TlAl2TeBr5 (P-1); a learned potential, on a structure that the potential relaxed and DFT didn't; equilibrium volume V0 from ML force field relaxation only (no DFT relaxation): 33.93 Å^3/atom; MLFF formation energy E_form of the MLFF-optimised structure without DFT re-optimisation: -1.097 eV per atom; ML-potential decomposition energy (negative if stable, structure relaxed by the potential and not by DFT): 30 meV atom⁻¹
HfMoI₇ (C2, no. 5); a learned potential, on a structure that the potential relaxed and DFT didn't; equilibrium volume V0 from ML force field relaxation only (no DFT relaxation): 41.53 Å^3/atom; MLFF formation energy E_form of the MLFF-optimised structure without DFT re-optimisation: -0.680 eV per atom; ML-potential decomposition energy (negative if stable, structure relaxed by the potential and not by DFT): 50 meV atom⁻¹
SnF₂ (Ama2, no. 40); a learned potential, on a structure that the potential relaxed and DFT didn't; equilibrium volume V0 from ML force field relaxation only (no DFT relaxation): 17.27 Å^3/atom; MLFF formation energy E_form of the MLFF-optimised structure without DFT re-optimisation: -2.259 eV per atom; ML-potential decomposition energy (negative if stable, structure relaxed by the potential and not by DFT): 108 meV atom⁻¹ [observed: SnF2 (P212121): volume 18.11 Å³/atom (diffraction); SnF2 (monoclinic, C2/c): formation enthalpy -649 kJ/mol]
CsC₈P (C2/m, no. 12); a learned potential, on a structure that the potential relaxed and DFT didn't; equilibrium volume V0 from ML force field relaxation only (no DFT relaxation): 14.25 Å^3/atom; MLFF formation energy E_form of the MLFF-optimised structure without DFT re-optimisation: -0.022 eV per atom; ML-potential decomposition energy (negative if stable, structure relaxed by the potential and not by DFT): 92 meV atom⁻¹
LiNb6As5Se9 (R3m); a learned potential, on a structure that the potential relaxed and DFT didn't; equilibrium volume V0 from ML force field relaxation only (no DFT relaxation): 17.97 Å^3/atom; MLFF formation energy E_form of the MLFF-optimised structure without DFT re-optimisation: -0.779 eV per atom; ML-potential decomposition energy (negative if stable, structure relaxed by the potential and not by DFT): 96 meV atom⁻¹
ScMg₆In₃B₈ (P6̄m2, no. 187); a learned potential, on a structure that the potential relaxed and DFT didn't; equilibrium volume V0 from ML force field relaxation only (no DFT relaxation): 13.67 Å^3/atom; MLFF formation energy E_form of the MLFF-optimised structure without DFT re-optimisation: -0.245 eV per atom; ML-potential decomposition energy (negative if stable, structure relaxed by the potential and not by DFT): 25 meV atom⁻¹
TcRuAl₂ (Fm3̄m, no. 225); a learned potential, on a structure that the potential relaxed and DFT didn't; equilibrium volume V0 from ML force field relaxation only (no DFT relaxation): 13.56 Å^3/atom; MLFF formation energy E_form of the MLFF-optimised structure without DFT re-optimisation: -0.411 eV per atom; ML-potential decomposition energy (negative if stable, structure relaxed by the potential and not by DFT): 185 meV atom⁻¹
Li₆CuSn (Fm3̄m, no. 225); a learned potential, on a structure that the potential relaxed and DFT didn't; equilibrium volume V0 from ML force field relaxation only (no DFT relaxation): 16.96 Å^3/atom; MLFF formation energy E_form of the MLFF-optimised structure without DFT re-optimisation: -0.150 eV per atom; ML-potential decomposition energy (negative if stable, structure relaxed by the potential and not by DFT): 109 meV atom⁻¹
Ag₂CuS₃ (R3m, no. 160); a learned potential, on a structure that the potential relaxed and DFT didn't; equilibrium volume V0 from ML force field relaxation only (no DFT relaxation): 20.16 Å^3/atom; MLFF formation energy E_form of the MLFF-optimised structure without DFT re-optimisation: -0.044 eV per atom; ML-potential decomposition energy (negative if stable, structure relaxed by the potential and not by DFT): 78 meV atom⁻¹
Cs2CoO2 (C2/c); a learned potential, on a structure that the potential relaxed and DFT didn't; equilibrium volume V0 from ML force field relaxation only (no DFT relaxation): 23.70 Å^3/atom; MLFF formation energy E_form of the MLFF-optimised structure without DFT re-optimisation: -1.307 eV per atom; ML-potential decomposition energy (negative if stable, structure relaxed by the potential and not by DFT): 64 meV atom⁻¹
LuBiO₃ (Pmc2₁, no. 26); a learned potential, on a structure that the potential relaxed and DFT didn't; equilibrium volume V0 from ML force field relaxation only (no DFT relaxation): 14.86 Å^3/atom; MLFF formation energy E_form of the MLFF-optimised structure without DFT re-optimisation: -2.462 eV per atom; ML-potential decomposition energy (negative if stable, structure relaxed by the potential and not by DFT): 132 meV atom⁻¹
SrPd₂Zn₂ (I4/mmm, no. 139); a learned potential, on a structure that the potential relaxed and DFT didn't; equilibrium volume V0 from ML force field relaxation only (no DFT relaxation): 19.41 Å^3/atom; MLFF formation energy E_form of the MLFF-optimised structure without DFT re-optimisation: -0.546 eV per atom; ML-potential decomposition energy (negative if stable, structure relaxed by the potential and not by DFT): 62 meV atom⁻¹
Bi₂Mn₁₂O₂₅ (I4/m, no. 87); a learned potential, on a structure that the potential relaxed and DFT didn't; equilibrium volume V0 from ML force field relaxation only (no DFT relaxation): 10.47 Å^3/atom; MLFF formation energy E_form of the MLFF-optimised structure without DFT re-optimisation: -1.830 eV per atom; ML-potential decomposition energy (negative if stable, structure relaxed by the potential and not by DFT): 1 meV atom⁻¹
K4MoO4Te2 (P3m1); a learned potential, on a structure that the potential relaxed and DFT didn't; equilibrium volume V0 from ML force field relaxation only (no DFT relaxation): 27.62 Å^3/atom; MLFF formation energy E_form of the MLFF-optimised structure without DFT re-optimisation: -1.714 eV per atom; ML-potential decomposition energy (negative if stable, structure relaxed by the potential and not by DFT): 62 meV atom⁻¹
Li₃BO₃ (Pnma, no. 62); a learned potential, on a structure that the potential relaxed and DFT didn't; equilibrium volume V0 from ML force field relaxation only (no DFT relaxation): 9.17 Å^3/atom; MLFF formation energy E_form of the MLFF-optimised structure without DFT re-optimisation: -2.504 eV per atom; ML-potential decomposition energy (negative if stable, structure relaxed by the potential and not by DFT): 35 meV atom⁻¹ [observed: Li3BO3 (P21/c): volume 8.74 Å³/atom (diffraction)]
LiCoGe (P6₃/mmc, no. 194); a learned potential, on a structure that the potential relaxed and DFT didn't; equilibrium volume V0 from ML force field relaxation only (no DFT relaxation): 12.30 Å^3/atom; MLFF formation energy E_form of the MLFF-optimised structure without DFT re-optimisation: -0.210 eV per atom; ML-potential decomposition energy (negative if stable, structure relaxed by the potential and not by DFT): 79 meV atom⁻¹